{"compound": "Ba3Ir4Si16", "space_group": "I4/mmm", "method": "r²SCAN", "distance between the nearest iridium and silicon atoms [Å]": 2.40, "Si–Si nearest-neighbor distance [Å]": 2.44, "distance between the nearest barium and silicon atoms [Å]": 3.34}
{"compound": "C10H11CrNO2", "space_group": "#11", "method": "r2SCAN+rVV10 shifted to the HSE06 gap", "static refractive index n(0)": 1.84, "optical dielectric constant": 3.40, "refractive index n (λ = 589 nm)": 1.90, "long-wavelength Δn": 0.122, "birefringence at a wavelength of 589 nm": 0.149, "Abbe number": 21}
{"compound": "ZnNiIn4Al4F30", "space_group": "#2", "method": "r2SCAN+rVV10", "formation energy with respect to competing phases [meV/atom]": 17, "cohesive energy [eV atom⁻¹]": 4.57}
{"compound": "Bi2Ge2S5", "space_group": "#62", "method": "r2SCAN+rVV10", "calculated density [g/cm^3]": 5.85, "formation energy with respect to competing phases [meV/atom]": 31, "cohesive energy [eV atom⁻¹]": 3.53}
{"compound": "sodium iridium oxide (Na4IrO4)", "space_group": "#87", "method": "r²SCAN", "Curie-Weiss temperature θCW [K]": -49, "experimental value": "Curie-Weiss temperature -74 K (fitted between 100 and 400 K, from the magnetic susceptibility, on a powder)"}
{"compound": "alpha-SnSe", "system": "V_Se defect", "method": "r2SCAN+rVV10 with HSE06 band edges", "remark": "further charges may be stable", "(2+/0) transition level above the valence band [eV]": 0.57, "(2+/0) transition level below the conduction band [eV]": 0.47}
{"compound": "Ba3AgSbO6", "space_group": "#167", "method": "r²SCAN", "298 K rms displacement ⟨u_c²⟩^(1/2) of oxygen atoms [Å]": 0.096, "rms vibrational amplitude of oxygen in a direction perpendicular to c at 298 K [Å]": 0.098}
{"compound": "Mg4TaPt5 intermetallic", "space_group": "#123", "method": "r²SCAN", "remark": "metallic, and in good metals electrons carry most of the heat", "bulk modulus divided by modulus of rigidity": 2.09, "compressional wave velocity [km/s]": 4.32, "transverse sound velocity [km/s]": 2.33, "average sound speed v_avg [km/s]": 2.61, "Debye temperature [K]": 310, "amorphous limit of the lattice thermal conductivity [W/m·K]": 0.80}
{"compound": "CaGdCuSe2S", "space_group": "#63", "method": "r²SCAN", "effective electron mass in the a direction [mₑ]": 0.34, "electron mass parallel to the b-axis [mₑ]": 1.1, "effective mass of electrons along the crystallographic c axis [mₑ]": 2.6}
{"compound": "α-SrSiO3", "system": "(100) in-plane biaxial strain of +0.8%", "method": "HSE", "calculated Eg (direct) [eV]": 6.421, "strain-induced change in total energy [meV/atom]": 0.915, "⟨σ∥⟩ (tension positive) [GPa]": 1.210}
{"compound": "elpasolite Rb2KScF6", "space_group": "#225", "method": "r²SCAN", "electron DOS mass mde [mₑ]": 0.53, "effective DOS Nc (T = 300 K) [cm⁻³]": 9.7e+18, "energy separation to the next conduction band [eV]": 0.48, "hole effective mass [mₑ]": 9.2, "valence-band density-of-states effective mass [mₑ]": 24, "Nv at 300 K [cm⁻³]": 3e+21}
{"compound": "InGeSe3", "space_group": "P-31m", "method": "r2SCAN with the gap of HSE06, with independent particles", "highest principal refractive index n_max (1550 nm)": 2.87}
{"compound": "lanthanum ruthenium rhodium boride (LaRu2RhB2)", "space_group": "#65", "method": "r²SCAN", "optical reflectivity R at 450 nm [%]": 47, "optical reflectivity R at 550 nm [%]": 44, "optical reflectivity R at 633 nm [%]": 50, "optical reflectivity R at 650 nm [%]": 51}
{"compound": "PaOSeI", "space_group": "#160", "method": "r2SCAN+rVV10", "average volume per atom [Å³ per atom]": 24}
{"compound": "rubidium titanium oxide (Rb2Ti4O9)", "space_group": "#12", "method": "r2SCAN shifted to the HSE06 gap", "static refractive index n(0)": 2.00, "optical dielectric constant": 4.01, "refractive index n (λ = 589 nm)": 2.06, "long-wavelength Δn": 0.093, "birefringence at a wavelength of 589 nm": 0.097, "Abbe number": 27}
{"compound": "Pd5Ga3 intermetallic", "space_group": "#55", "method": "r²SCAN", "incompressibility [GPa]": 162}
{"compound": "C12H12BIN8Pb", "space_group": "#2", "method": "r2SCAN+rVV10", "Vzz at the I nucleus [×10²¹ V/m²]": 18.4, "asymmetry parameter of the electric field gradient at I": 0.36, "magnitude of CQ(I) [MHz]": 307, "highest I NQR frequency [MHz]": 89.9}
{"compound": "iron aluminum oxide (Fe3AlO6)", "space_group": "#33", "method": "r2SCAN+U", "site magnetic moment (max.) [Bohr magnetons]": 3.88, "saturation magnetisation μ_0M_s [T]": 0.00, "E(lowest non-FM order) − E(FM) [meV per magnetic atom]": -206}
{"compound": "zinc titanium nitride (ZnTi4N3)", "space_group": "#194", "method": "r²SCAN", "Drude plasma frequency [eV]": 3.1, "⟨v_F²⟩^(1/2) [×10⁶ m/s]": 0.28, "spin-summed density of states at the Fermi energy [per eV per atom]": 0.53, "electron–phonon coupling constant λ": 0.73, "transport EPC parameter": 0.80, "phonon energy ħω where cumulative λtr(ω) reaches λtr/2 [meV]": 18}
{"compound": "strontium actinium uranium nitride (Sr3Ac2UN6)", "space_group": "#12", "method": "r²SCAN", "mean Bader basin volume V_Bader of Sr [Å³]": 18.5, "mean Bader basin volume V_Bader of Ac [Å³]": 23.0, "mean Bader basin volume V_Bader of U [Å³]": 15.7, "mean Bader basin volume V_Bader of N [Å³]": 17.8}
{"compound": "Ti2CoNiIr2Al2", "space_group": "#115", "method": "r²SCAN", "remark": "metallic, and in good metals electrons carry most of the heat", "bulk modulus divided by modulus of rigidity": 2.44, "compressional wave velocity [km/s]": 5.68, "transverse sound velocity [km/s]": 2.92, "average sound speed v_avg [km/s]": 3.27, "Debye temperature [K]": 410, "amorphous limit of the lattice thermal conductivity [W/m·K]": 1.1}
{"compound": "In(IO3)2(OH)·H2O", "space_group": "#2", "method": "HSE", "calculated Eg [eV]": 5.0}
{"compound": "Pd3Pt intermetallic", "space_group": "#139", "method": "r²SCAN", "Curie point temperature [K]": 437, "mean-field ordering temperature [K]": 540, "Curie-Weiss temperature θCW [K]": 539, "width of the magnon spectrum [meV]": 1010}
{"compound": "cesium sodium osmium oxide (Cs3NaOs2O9)", "space_group": "#194", "method": "r²SCAN", "Os spin moment magnitude (with SOC) [Bohr magnetons]": 0.32}
{"compound": "Pd3Ge2O5", "space_group": "#12", "method": "r²SCAN", "enthalpy of formation [eV atom⁻¹]": -1.2}
{"compound": "Ca3P6O6N8", "space_group": "#147", "system": "positive charge carriers (holes)", "method": "r2SCAN+SOC", "thermoelectric power (TEP) at 300 K with doping of 1e+18 per cubic centimetre [uV/K]": 613, "thermoelectric power (TEP) at 300 K with doping of 1e+19 per cubic centimetre [uV/K]": 415, "thermoelectric power (TEP) at 300 K with doping of 1e+20 per cubic centimetre [uV/K]": 220, "thermoelectric power (TEP) at 300 K with doping of 1e+21 per cubic centimetre [uV/K]": 53}
{"compound": "LiGeNbO5", "space_group": "#62", "method": "HSE", "optical dielectric constant": 3.53, "optical refractive index": 1.88, "Δn": 0.087, "sub-bandgap reflectance": 0.093, "electronic polarizability αe [Å³ per formula unit]": 10.7, "experimental value": "electronic permittivity 4.4 (single crystal, along c, polarized IR reflectance)"}
{"compound": "Ta10FeCo intermetallic", "space_group": "#139", "method": "GGA-PBEsol", "average volume per atom [Å³ per atom]": 16}
{"compound": "LaAsO4", "space_group": "#88", "method": "HSE", "calculated Eg [eV]": 6.4}
{"compound": "PO2", "space_group": "#11", "method": "r2SCAN+rVV10", "conduction-band effective mass [mₑ]": 1.70}
{"compound": "Pd6Cu2Zn intermetallic", "space_group": "#69", "method": "r²SCAN", "density of states at the Fermi energy [per eV per atom]": 0.58}
{"compound": "lithium erbium germanide (LiErGe)", "space_group": "#189", "method": "r2SCAN+SOC", "remark": "The undoped crystal's own electrons and holes change the coefficient by 10 μV/K or more up to 10²⁰ per cm³ at 300 K, up to 10²⁰ at 600 K and up to 10²¹ at 900 K, and the second set's often at heavier doping and lower temperature too. Those values, of which some even have their sign reversed, hang on the overlap, and on giving electrons and holes the same relaxation time. r2SCAN can close a real gap. In the DFT code and without spin-orbit coupling, HSE06 gives these bands no gap", "undoped Seebeck coefficient at 300 K in the density-of-states scattering model [uV/K]": -56, "undoped Seebeck coefficient at 600 K in the density-of-states scattering model [uV/K]": -58, "undoped Seebeck coefficient at 900 K in the density-of-states scattering model [uV/K]": -51}